DFT results

crystal; symmetry; system; theory; remark; result; experiment
lithium beryllium hydride (Li2BeH4); P2_1/c; conduction-band electrons; HSE06 + SOC; -; "maximum power factor per unit relaxation time (PF/τ) at 300 K 3.7 ×10¹⁰ W/(m K² s); maximum power factor per unit relaxation time (PF/τ) at 600 K 10 ×10¹⁰ W/(m K² s); maximum power factor per unit relaxation time (PF/τ) at 900 K 16 ×10¹⁰ W/(m K² s)"; -
magnesium zinc oxide (MgZnO2); Pmc2_1; H_i center; DD-RSH-CAM; -; "(+1/-1) level relative to the valence band maximum 5.15 eV; (+1/-1) level's depth below the conduction band minimum 0.59 eV"; -
Ba2RhCuZn6; Fm-3m; -; r²SCAN; -; calculated energy gap 0.00 eV; -
intermetallic Sc12TiIn3; P4/mmm; -; r²SCAN; -; "ρλ product along the least favorable axis 54.7 ×10⁻¹⁶ Ω m²; current spin polarization 44 %"; -
R-3 Ba2BiSbO6(10-11) on P-3m1 MgAl2C2(0001); -; -; r²SCAN+rVV10 with HSE06 band edges; -; "VBO (Ba2BiSbO6 − MgAl2C2) -1.32 eV; CBO (Ba2BiSbO6 − MgAl2C2) -1.14 eV"; -
strontium calcium vanadium fluoride (SrCaVF6); P-31c; -; r²SCAN+U; -; "largest phonon frequency in the Brillouin zone 492 cm-1; ωLO,max at Γ 492 cm-1; centroid of the phonon DOS 244 cm-1; Debye temperature from the first moment of the phonon density of states 468 K; largest phonon band gap 26 cm-1; ZPVE 45.4 meV per atom"; -
La4SbAs2Se; P2/m; -; r²SCAN+rVV10; -; "44 component of the elastic stiffness tensor in Voigt notation 55.9 GPa; 55 component of the elastic stiffness tensor in Voigt notation 56.4 GPa; 66 component of the elastic stiffness tensor in Voigt notation 42.0 GPa; 15 component of the elastic stiffness tensor in Voigt notation -21.9 GPa; 25 component of the elastic stiffness tensor in Voigt notation 20.6 GPa; 35 component of the elastic stiffness tensor in Voigt notation -0.3 GPa"; -
tetragonal ZrO2; -; -; r²SCAN; -; volume 11.3 Å³/atom; volume 11.13 Å³/atom (diffraction)
C5H6O4; P-1; -; r²SCAN+rVV10; -; "E_above_hull 173 meV per atom; cohesive energy Ec 4.87 eV atom⁻¹; crystal density 1.61 g/cc"; -
Sr2Rh4Sn3Ge; P-4m2; -; r²SCAN; -; "11 component of the elastic stiffness tensor in Voigt notation 138 GPa; 12 component of the elastic stiffness tensor in Voigt notation 80.1 GPa; 13 component of the elastic stiffness tensor in Voigt notation 87.2 GPa; 33 component of the elastic stiffness tensor in Voigt notation 132 GPa; 44 component of the elastic stiffness tensor in Voigt notation 34.4 GPa; 66 component of the elastic stiffness tensor in Voigt notation 33.7 GPa"; -
tungsten aluminum silicide (W6AlSi); Pm-3; -; HSE06; -; softest optical mode frequency at q = 0 (negative if unstable) 121.6 cm-1; -
platinum zinc germanide (Pt2ZnGe2); P-3m1; -; TM; doubtful: the cell isn't fully relaxed; ΔEf -0.33 eV atom⁻¹; -
indium aluminum antimonide (In3AlSb4); P-43m; -; r²SCAN+rVV10; -; "E_above_hull 6 meV per atom; cohesive energy Ec 3.06 eV atom⁻¹; crystal density 5.37 g/cc; ΔHf (incl. SOC) -0.206 eV atom⁻¹"; -
intermetallic HfTiSn; P-62m; -; r²SCAN; -; calculated Eg (with SOC) 0.00 eV; -
barium titanium oxide (BaTi2O5); Pnma; Nb_Ti center, site 4c at 0.27 0.25 0.9; HSE06; -; "(+1/0) level relative to the valence band maximum 3.93 eV; (+1/0) level's depth below the conduction band minimum 0.60 eV; (0/-1) level relative to the valence band maximum 4.44 eV; (0/-1) level's depth below the conduction band minimum 0.09 eV"; -
Cu5As2; Ibam; -; r²SCAN; -; magnetic moment per atom 0.00 μB/atom; -
GaAl7O12; R-3; Dy on Ga's site; r²SCAN with HSE06 band edges; -; "ZPL of the conduction-band-to-defect transition (initial charge state +1) 6.23 eV; reorganisation energy λ for electron capture by a centre of charge +1 1.58 eV; average vibrational quantum for electron capture by a centre of charge +1 83 meV; lower bound on the HR factor for electron capture at charge +1 19.1; classical ΔEb for nonradiative electron capture at charge +1 3.43 eV; PL band maximum ħω_max for radiative capture of a CBM electron in charge state +1 4.65 eV"; -
intermetallic TiMo4; R-3m; -; PBEsol; -; softest optical mode frequency at q = 0 (negative if unstable) 203.8 cm-1; -
lanthanum zinc oxide (La3ZnO); Cmcm; -; r²SCAN+rVV10; -; "elastic shear modulus 26.4 GPa; Young's modulus 68.8 GPa; negative ratio of transverse to axial strain 0.30; crystal density 6.69 g/cc; incompressibility K 57.4 GPa; elastic anisotropy index Aᵁ 0.11"; -
melt-quenched amorphous NiTa; -; -; r²SCAN; "a learned potential made the glass; some cells are partly ordered"; "specific heat capacity in the harmonic approximation at 500 K 0.204 kJ/(kg K); specific heat capacity in the harmonic approximation at 600 K 0.205 kJ/(kg K)"; -
intermetallic Y11Pd4Al9; Cmmm; -; r²SCAN; -; "Drude plasma energy ħΩ_p 2.55 eV; Fermi-surface rms average of vF 3.45 ×10⁵ m/s; ρ·λ 28.8 ×10⁻¹⁶ Ω m²; ħω_p,min 1.45 eV; largest principal value of ωp 3.74 eV; best-axis ρλ 14.3 ×10⁻¹⁶ Ω m²"; -
sodium tin zirconium selenide (Na2SnZrSe4); P2/m; -; LDA; -; calculated energy gap 0.00 eV; -
CaSeO4; Cmcm; -; r²SCAN; -; "E_above_hull 0.0 meV per atom; cohesive energy Ec 4.47 eV atom⁻¹; crystal density 3.64 g/cc"; CaSeO4 (tetragonal, I41/a): density 3.93 g/cm³
rhombohedral AlF3; -; Fe_i center; r²SCAN with HSE06 band edges; -; "0–0 transition energy for hole capture starting from charge state +1 5.97 eV; relaxation energy E_rel (hole capture, initial charge +1) 1.44 eV; mean phonon energy Eph for capture of a hole by the +1 charge state 67 meV; HR factor S, lower limit (h⁺ capture, charge state +1) 21.5; classical barrier for nonradiative hole capture in charge state +1 3.55 eV; free-to-bound emission peak (radiative hole capture, initial q = +1) 4.52 eV"; -
magnesium zirconium nitride (MgZr4N5); I4/m; (310) face; r²SCAN; -; E_surf 1.55 J/m^2; -
AlGa2AsTe3; Cm; -; r²SCAN + SOC; The undoped crystal's own electrons and holes change the coefficient by 10 μV/K or more up to 10¹⁹ per cm³ at 600 K and up to 10¹⁹ at 900 K, and the second set's often at heavier doping and lower temperature too. Those values, of which some even have their sign reversed, hang on the gap, and on giving electrons and holes the same relaxation time. r2SCAN usually makes a gap too narrow. HSE06 gives these bands a gap of 0.75 eV; "undoped Seebeck coefficient along the third-best conducting direction at 300 K -757 μV K⁻¹; undoped Seebeck coefficient along the third-best conducting direction at 600 K -458 μV K⁻¹; undoped Seebeck coefficient along the third-best conducting direction at 900 K -351 μV K⁻¹"; -
palladium platinum sulfide (PdPtS2); Pmmm; -; PBEsol+DMFT; -; "max. long-lived d moment (PM state) 0.000 Bohr magnetons; largest instantaneous d-shell magnetic moment 0.818 Bohr magnetons; quasiparticle mass enhancement 1/Z 1.024"; -
copper magnesium oxide (CuMg4O5); C2/m; at 600 K; r²SCAN; -; "lattice thermal conductivity (kL) 8.0 W/m-K; lattice thermal conductivity without isotope scattering 8.0 W/m-K; lattice thermal conductivity κL for 100 nm grains 5.3 W/m-K; phonon thermal diffusivity 1.9 mm²/s; isochoric volumetric heat capacity 4.10 MJ/(m³ K); heat-capacity-weighted phonon–phonon linewidth in per cent of frequency 3.5"; -
MgGa2Se2S2; R-3m; holes; r²SCAN + SOC; -; "S at carrier concentration 1e+18 cm⁻³ and T = 900 K 785 μV K⁻¹; S at carrier concentration 1e+19 cm⁻³ and T = 900 K 587 μV K⁻¹; S at carrier concentration 1e+20 cm⁻³ and T = 900 K 389 μV K⁻¹; S at carrier concentration 1e+21 cm⁻³ and T = 900 K 193 μV K⁻¹"; -
Zn0.867Pd0.133S; F-43m; random alloy; r²SCAN; -; "mean separation between nearest-neighbor zinc and sulfur atoms 2.33 Å; mean separation between nearest-neighbor palladium and sulfur atoms 2.41 Å"; -
AlAsO4; Cmcm; -; r²SCAN; -; "main component Vzz of the EFG tensor at Al -3.30 ×10²¹ V/m²; electric field gradient asymmetry η at the aluminum nucleus 0.18; magnitude of CQ(Al) 11.7 MHz; highest Al NQR frequency 3.49 MHz; main component Vzz of the EFG tensor at As 4.86 ×10²¹ V/m²; electric field gradient asymmetry η at the arsenic nucleus 0.93"; -
strontium gold copper germanide (SrAuCuGe2); I-4m2; +2.25% biaxial strain in the (001) plane; PBEsol; without LO-TO splitting; highest optical phonon frequency at Γ 213 cm-1; -